Computed values

We ran PBEsol on NbRhCo4 in #216 and found that its cell volume per atom is 12.0 A^3/atom. When TbIrPb in #189 is calculated with r²SCAN, the cell volume per atom is 22.0 A^3/atom. When MgSiF6 (magnesium fluorosilicate) in #148 is calculated with r²SCAN, the cell volume per atom is 11.2 A^3/atom. We ran PBEsol on Pd4Au in #69 and found that its cell volume per atom is 15.0 A^3/atom. When PtHg7 in #225 is calculated with r²SCAN, the cell volume per atom is 22.1 A^3/atom. When C15H19AuClN3O in P-1 is calculated with r2SCAN+rVV10, the cell volume per atom is 9.2 A^3/atom. When BeAg2SnS4 in #121 is calculated with MS0, the cell volume per atom is 21.1 A^3/atom. We ran HSE06 on Cs2RbAsF6 in #225 (+2.4% (110) biaxial strain) and found that its cell volume per atom is 21.9 A^3/atom. When Rb3GeF7 in #166 is calculated with r²SCAN, the cell volume per atom is 18.4 A^3/atom. We ran r2SCAN+D3(BJ)-ATM on V4InGaC2 in #187 and found that its cell volume per atom is 12.4 A^3/atom. We ran WC on BaSrZn2SiGa in #156 and found that its cell volume per atom is 25.1 A^3/atom. When Kr (krypton) in #194 is calculated with r2SCAN+D4, the cell volume per atom is 47.0 A^3/atom. When Sn2PtS6 in #12 is calculated with r2SCAN+D3(BJ), the cell volume per atom is 21.6 A^3/atom. We ran r2SCAN+rVV10 on ZnCN2 (zinc cyanamide) in #119 and found that its cell volume per atom is 12.8 A^3/atom. Measurements on ZnCN2 (I-42d) find a volume of 13.16 Å³/atom (293 K, diffraction). We ran r²SCAN on Nb2NiRh in P4/mmm and found that its cell volume per atom is 14.8 A^3/atom. When CoNi2Ga3 in #123 (at p = 6 GPa) is calculated with HSE06, the cell volume per atom is 11.5 A^3/atom.